[r2SCAN+U] TlFeSe₂O₈ [R3̄]: hole effective mass in the ab plane = 5.4 m0, mh* (∥ c) = 15 m0
[DFT (PBEsol)] Mn₂KS₂ [I4/mmm] (remark: doubtful): net spin moment = 0.33 μB/atom
[r2SCAN meta-GGA] Ga₂IrTi₃ [C2/c]: C_abs/V of a small sphere in water (400–700 nm) = 12 μm²/μm³, C_abs/V of a small sphere in water (700–1350 nm) = 4.1 μm²/μm³
[r2SCAN+rVV10] GaC₃H₇S₂ [P1̄]: average volume per atom = 11.1 Å³ per atom; vs expt.: volume 11.56 Å³/atom (180 K, diffraction)
[HSE06 on a learned potential's paths] AgMg2AlSe4 [I-42m], Ag migration by the interstitial mechanism, charge: 1, path: the easiest: activation energy for migration = 0.14 eV
[PBEsol+DMFT] NiAg2CuO4 [P2/m], +0.5% biaxial strain in the (001) plane: maximum PM-phase persistent d-shell moment = 1.769 Bohr magnetons, max. d-shell μ_inst = 1.831 Bohr magnetons
[B3LYP] lanthanum copper oxytelluride [P4/nmm], r²SCAN-relaxed geometry: computed minimum direct energy gap = 2.65 eV; vs expt.: band gap 2.31 eV (293 K, optical absorption edge)
[r2SCAN meta-GGA] In₄LaRbI₈ [P1]: clamped-ion permittivity ε∞ computed with the r2SCAN functional = 5.67
[r2SCAN+rVV10] ErTbTl₂Se₄ [P2/m] (remark: 4f levels left out): formation energy relative to the convex hull = 1 meV atom⁻¹, ρ_calc = 7.71 g/cm^3, energy of formation including the spin-orbit interaction = -1.570 eV per atom
[PET-OMAD-S (machine-learned potential)] Al₂Ga₃InSb₆ [Pmm2]: Debye temperature derived from elastic moduli = 238.7 K
[r2SCAN+D4] mercury(II) metavanadate [Cmce]: enthalpy of formation = -2.07 eV per atom
[r2SCAN meta-GGA] CaIn [Pm-3m], (100) surface, ending in Ca over In and, on the other side, ending in In over Ca: average surface energy = 0.91 J/m2, tensile surface stress averaged over both faces and all in-plane directions = 0.5 N/m